| crystal | space group | system | expt. | functional | remark | result |
|---|---|---|---|---|---|---|
| Al7P4As3 | R3m | - | - | GFN1-xTB (tight binding) | without LO-TO splitting | highest phonon wavenumber at q = 0 (without LO–TO splitting) 431 1/cm |
| CaZnGe | P63/mmc, #194 | holes | - | r2SCAN + SOC | The undoped crystal's own electrons and holes change the coefficient by 10 μV/K or more up to 10²⁰ per cm³ at 300 K, up to 10²⁰ at 600 K and up to 10²⁰ at 900 K, and the second set's often at heavier doping and lower temperature too. Those values, of which some even have their sign reversed, hang on the overlap, and on giving electrons and holes the same relaxation time. r2SCAN can close a real gap. HSE06 gives these bands no gap | thermopower S with 1e+18 carriers/cm³ at 300 K -25 μV K⁻¹; thermopower S with 1e+19 carriers/cm³ at 300 K -23 μV K⁻¹; thermopower S with 1e+21 carriers/cm³ at 300 K 12 μV K⁻¹ |
| Pb6IrO12 | R-3 | - | - | PBEsol | - | net magnetization 0.0 Bohr magnetons per atom |
| TaW | P21/m, #11 | - | - | r2SCAN | - | resistivity temperature coefficient α at 300 K 0.36 % per K; ρ(77 K) 1.3 μΩ·cm; 300 K resistivity of a 8 nm line along the most conductive of the three axes 15 μΩ·cm; current-weighted carrier mean free path ℓ (300 K) 9.5 nm; Drude relaxation time at 300 K 11 fs; electronic thermal conductivity LσT at 300 K (Wiedemann–Franz) 87 W/mK |
| WPd4Pt | P2/m, #10 | - | - | r2SCAN | - | electronic DOS at the Fermi energy 0.72 per eV per atom |
| Ta4Nb3Mo4 | C2/m, #12 | - | - | r2SCAN | - | plasma frequency ωp 5.80 eV; root-mean-square Fermi velocity 5.05 ×10⁵ m/s; interconnect figure of merit ρλ 8.09 ×10⁻¹⁶ Ω m²; ħω_p,min 5.46 eV; ωp,max 6.30 eV; ρ0λ along the best axis 7.09 ×10⁻¹⁶ Ω m² |
| NaPN2 | Fd-3m, #227 | - | NaPN2 (I-42d): volume = 10.78 Å³/atom (diffraction) | MACE-MPA-0 (machine-learned potential) | - | volume per atom 13 A^3/atom |
| R-3 ZnGeO3(0001) on R-3c CaCO3(0001) | - | - | - | r2SCAN+rVV10 | - | separation work 1.10 J/m2; shortest interfacial contact distance 2.00 Å; interface dipole potential 1.15 eV |
| SbCr2AlO6 | R3, #146 | - | - | MACE-MPA-0+D3(BJ) (machine-learned potential) | without LO-TO splitting | highest phonon wavenumber at q = 0 (without LO–TO splitting) 656 1/cm |
| Pt5Zn6 | Immm, #71 | - | - | r2SCAN | - | second-order elastic constant C44 66.6 GPa; second-order elastic constant C55 7.8 GPa; second-order elastic constant C66 71.8 GPa |
| K3PrPm2O6 | C2/m, #12 | - | - | r2SCAN shifted to the HSE06 gap | - | long-wavelength limit of the optical refractive index n∞ 1.84; electronic part of the relative permittivity (εel) 3.38; refractive index at 589 nm 1.87; birefringence in the long-wavelength limit 0.090; optical birefringence at 589 nm 0.098; Abbe number (νd) 37 |
| CoVO4 | C2/m, #12 | - | - | r2SCAN + SOC | - | energy separation of the spin-split valence bands 0.00 meV; linear spin-splitting coefficient for holes 0.00 eV Å; spin-orbit-induced spin splitting in the conduction band 0.00 meV; conduction-band spin-splitting coefficient α 0.00 eV Å |